DFT results

tetragonal AlGa2In2As5 (I-4m2), Pb-for-In substitution, on 1 of 6 sublattice sites | HSE06 | computed widest band gap in the vicinity of the Fermi level 0.574 eV | computed gap between the highest occupied and lowest unoccupied levels 0.000 eV
C7H7AsO4 (P21/c) | r2SCAN+rVV10 | average Bader volume of C 10.5 Å3 | average Bader volume of H 4.3 Å3 | average Bader volume of As 18.1 Å3 | average Bader volume of O 16.4 Å3
orthorhombic W5V6Ta (Immm) | r²SCAN | average Bader volume of Ta 16.6 Å3 | average Bader volume of V 10.5 Å3 | average Bader volume of W 19.2 Å3
Pb2O3 (Cmcm), electrons | HSE06 with spin–orbit coupling | Seebeck coefficient S at T = 900 K and doping concentration 1e+18 cm⁻³ -541 μV K⁻¹ | Seebeck coefficient S at T = 900 K and doping concentration 1e+19 cm⁻³ -345 μV K⁻¹ | Seebeck coefficient S at T = 900 K and doping concentration 1e+20 cm⁻³ -164 μV K⁻¹
rhombohedral Zn2Pb3SeTe4 (R3m) | HSE06 | computed E_gap 1.13 eV
α-quartz germanium dioxide (P3121), Hf-for-Ge substitution adjacent to a P-for-Ge substitution | HSE06 (remark: the host may rearrange around Hf_Ge–P_Ge(-1); shallow levels aren't counted) | lowest stable net charge -1 e
monoclinic Ta3La2Si4 (P21/c) | r²SCAN | atomic volume 19.2 Å³ per atom
rock-salt yttrium antimonide (Fm-3m) | PBEsol | atomic volume 28.6 Å³ per atom; vs experiment: volume = 29.28 Å³/atom (diffraction)
zinc-blende CdTe (F-43m), Ag on Cd's site next to a vacancy of Cd | HSE06 (remark: Ag_Cd–v_Cd(-3) is lower with its parts further apart; Ag_Cd–v_Cd can rearrange into a lower defect; shallow levels aren't counted) | lowest stable net charge -3 e
tetragonal Zn2Rh2CoFeTa2 (P-4m2) | r²SCAN | L* value 77 | a* value 0.00 | b* (CIELAB color) 1 | colour coordinate C* (CIELAB) 1
V3O2F5 (Immm) | r2SCAN+U | electron DOS effective mass 2.6 m0 | effective density of states at the conduction band edge at 300 K 1.1e+20 cm⁻³ | ΔE to next CB (same spin) 0.35 eV | mh* 7.1 m0 | valence band DOS mass 10 m0 | hole effective density of states (Nv) at 300 K 8e+20 cm⁻³
monoclinic Sn2GeSi3N8 (C2/m), Ga-for-Ge substitution, on 1 of 4 sublattice sites | HSE06 | computed widest band gap in the vicinity of the Fermi level 2.556 eV | computed gap between the highest occupied and lowest unoccupied levels 0.000 eV
tetragonal Sn2Cu4TiSc (P4/mmm) | r²SCAN | atomic volume 15.6 Å³ per atom
monoclinic Ga4Ni2La3 (C2/m) | r²SCAN | atomic volume 21.8 Å³ per atom
6H-SiC (P63mc) | r2SCAN shifted to the HSE06 gap | long-wavelength limit of the optical refractive index n∞ 2.50 | optical dielectric constant 6.25 | refractive index n (λ = 589 nm) 2.57 | birefringence Δn at long wavelengths 0.034 | 589 nm birefringence 0.041 | Abbe number 31; vs experiment: refractive index = 2.67 (α, 6H), electronic permittivity = 6.52 (6H), size of the birefringence = 0.043 (6-layer polytype, at 589 nm, Thibault's sodium-light value)
Ca3Cu2Al3 (Pnma) | r²SCAN | mean atoms-in-molecules (AIM) charge on Ca 1.32 e | mean atoms-in-molecules (AIM) charge on Cu -1.80 e | mean atoms-in-molecules (AIM) charge on Al -0.12 e
CrB-type zirconium monosilicide | r²SCAN | bulk resistivity times mean free path along the axis where the product is largest 26.8 ×10⁻¹⁶ Ω m²
tetragonal Ti2Sr3O5F4 (I4/mmm), (001) slab, outermost layer TiO2, subsurface SrO, from the bulk band edges | r²SCAN | surface ionization potential (IP) 5.84 eV
cesium sodium iron chloride double perovskite | mBEEF | largest local spin magnetic moment μ_spin 4.044 μ_B; vs experiment: ordered moment = 3.4 μB (for Fe, 1.5 K, neutron powder diffraction)
InAs/Al0.25Ga0.75As0.0625Sb0.9375 on InP(001) | HSE06 with spin–orbit coupling | CBO (second layer − the first layer) 1.09 eV | VBO (first layer − the second layer) -0.555 eV | computed bandgap of the first layer 0.319 eV | computed bandgap of the second layer 0.857 eV
tetragonal GaTiMg2 (P4/mmm), Mo-for-Ti substitution, on 1 of 8 sublattice sites | rMS-RPBEl (remark: doubtful: it includes the strain energy of another functional's geometry) | ΔE_sub 0.95 eV
monoclinic gallium vanadate (C2/m), Mo-for-vanadium substitution | r2SCAN with HSE06 band edges (remark: further charges may be stable) | trap level Et − Ev (0/+) 2.92 eV
Sc3ZrCo8 (R3m) | r2SCAN with spin–orbit coupling | spin contribution to the magnetization 0.58 T
rhombohedral Sc7O2N5 (R-3m) | r2SCAN, from the optical spectrum | plasma frequency ωp of the free electrons 4.20 eV